Computed values

CuIn2PSe2 (space group I-4m2, No. 119), P = 2 GPa | BLYP+SOC (remark: without LO-TO splitting) | maximum zone-center phonon frequency (no LO-TO splitting) 293 1/cm
VPt3 (space group Pm-3m), -1% uniaxial strain along [111] | MEAM (force field) (remark: without LO-TO splitting) | maximum zone-center phonon frequency (no LO-TO splitting) 274 1/cm
Ca9Sn3N2 (space group P-3m1) | DFT (r2SCAN) (remark: without LO-TO splitting) | maximum zone-center phonon frequency (no LO-TO splitting) 429 1/cm
Zn3BeS4 (space group I-42m, No. 121) | DFT (r2SCAN) (remark: without LO-TO splitting) | maximum zone-center phonon frequency (no LO-TO splitting) 515 1/cm
ZnInAlSe3Te (space group P1, No. 1) | DFT (r2SCAN) (remark: without LO-TO splitting) | maximum zone-center phonon frequency (no LO-TO splitting) 352 1/cm
ScTiNi4Al2 (space group P-6m2, No. 187) | hybrid DFT (HSE06) (remark: without LO-TO splitting) | maximum zone-center phonon frequency (no LO-TO splitting) 367 1/cm
CsRb2KF4 (space group Imm2) | PET-MAD-S 1.6 (machine-learned potential) (remark: without LO-TO splitting) | maximum zone-center phonon frequency (no LO-TO splitting) 306 1/cm
MgTiFe4 (space group F-43m) | EAM (force field) (remark: without LO-TO splitting) | maximum zone-center phonon frequency (no LO-TO splitting) 371 1/cm
tetragonal bismuth oxybromide (space group P4/nmm, No. 129) | r2SCAN+rVV10 (remark: without LO-TO splitting) | maximum zone-center phonon frequency (no LO-TO splitting) 472 1/cm
MnPd7 (space group Fm-3m), on the lattice of MnFe7 | hybrid DFT (HSE06) (remark: without LO-TO splitting) | maximum zone-center phonon frequency (no LO-TO splitting) 305 1/cm
InAl5NAs5 (space group Pmm2) | SevenNet-l3i5+D3(BJ) (machine-learned potential) (remark: without LO-TO splitting) | maximum zone-center phonon frequency (no LO-TO splitting) 428 1/cm
MgHf3N4 (space group Pm-3m) | DFT (r2SCAN) (remark: without LO-TO splitting) | maximum zone-center phonon frequency (no LO-TO splitting) 546 1/cm
MgAl2Se4 (space group R-3m, No. 166) | rev-vdW-DF2 (remark: without LO-TO splitting) | maximum zone-center phonon frequency (no LO-TO splitting) 461 1/cm
defect chalcopyrite cobalt thiogallate | DFT (r2SCAN) (remark: without LO-TO splitting) | maximum zone-center phonon frequency (no LO-TO splitting) 359 1/cm
cubic boron arsenide, +1.5% uniaxial strain parallel to [001] | PET-MAD-S 1.6 (machine-learned potential) (remark: without LO-TO splitting) | maximum zone-center phonon frequency (no LO-TO splitting) 670 1/cm; vs lab value: unstrained BAs (zinc blende, F-43m): highest zone-centre phonon 697.7 cm⁻¹ (single crystal, Raman spectroscopy)
Be5Cu (space group F-43m, No. 216) | hybrid DFT (HSE06) (remark: without LO-TO splitting) | maximum zone-center phonon frequency (no LO-TO splitting) 942 1/cm
Zr9VO20 (space group P1, No. 1) | r2SCAN+U (remark: without LO-TO splitting) | maximum zone-center phonon frequency (no LO-TO splitting) 747 1/cm
In4Ga2As3Sb3 (space group P3m1, No. 156), +1% uniaxial strain parallel to [1-100] | DFT-PBEsol (remark: without LO-TO splitting) | maximum zone-center phonon frequency (no LO-TO splitting) 241 1/cm
BaGe2 (barium digermanide) (space group P-3m1, No. 164) | DFT (r2SCAN) (remark: without LO-TO splitting) | maximum zone-center phonon frequency (no LO-TO splitting) 212 1/cm
Ba2TiOF6 (space group Cc) | hybrid DFT (HSE06) (remark: without LO-TO splitting) | maximum zone-center phonon frequency (no LO-TO splitting) 944 1/cm
ScGeSe3 (space group Cmc21, No. 36), under biaxial strain of +1% in the (010) plane | r2SCAN+rVV10 (remark: without LO-TO splitting) | maximum zone-center phonon frequency (no LO-TO splitting) 280 1/cm
C13H12N2O2 (space group P-1), at 2 GPa | HSE06+D3(BJ) (remark: without LO-TO splitting) | maximum zone-center phonon frequency (no LO-TO splitting) 3264 1/cm
cubic double perovskite Sr2MnWO6 | r2SCAN+U (remark: has imaginary modes; without LO-TO splitting) | maximum zone-center phonon frequency (no LO-TO splitting) 863 1/cm; vs lab value: Sr2MnWO6 (P21/c): highest zone-centre phonon 830 cm⁻¹ (powder, Raman)
Ca2InAlSe5 (space group Cmc21, No. 36) | r2SCAN+rVV10 (remark: without LO-TO splitting) | maximum zone-center phonon frequency (no LO-TO splitting) 433 1/cm
P2Sb2S3 (space group R-3m, No. 166) | r2SCAN+D3(BJ) (remark: without LO-TO splitting) | maximum zone-center phonon frequency (no LO-TO splitting) 448 1/cm
C7H10N2O2 (space group P-1, No. 2) | PET-MAD-S 1.6+D3(BJ) (machine-learned potential) (remark: without LO-TO splitting) | maximum zone-center phonon frequency (no LO-TO splitting) 3302 1/cm
La2SnSe4 (space group C2/m, No. 12), at the lattice parameters of Y2SnSe4 | DFT (r2SCAN) (remark: without LO-TO splitting) | maximum zone-center phonon frequency (no LO-TO splitting) 202 1/cm
chalcopyrite silver gallium sulfide | BLYP (remark: without LO-TO splitting) | maximum zone-center phonon frequency (no LO-TO splitting) 308 1/cm; vs lab value: highest zone-centre phonon 368.3 cm⁻¹ (E(TO) mode)
In7Zn5 (space group Pmm2) | PET-MAD-S 1.6 (machine-learned potential) (remark: without LO-TO splitting) | maximum zone-center phonon frequency (no LO-TO splitting) 166 1/cm
TiNbPd8 (space group P4/m) | MACE-MPA-0 (machine-learned potential) (remark: without LO-TO splitting) | maximum zone-center phonon frequency (no LO-TO splitting) 188 1/cm
K4AuHCl2 (space group P2/m, No. 10) | MACE-MPA-0 (machine-learned potential) (remark: without LO-TO splitting) | maximum zone-center phonon frequency (no LO-TO splitting) 429 1/cm
Sn2OF2 (space group C2/m, No. 12) | r2SCAN+rVV10 (remark: without LO-TO splitting) | maximum zone-center phonon frequency (no LO-TO splitting) 638 1/cm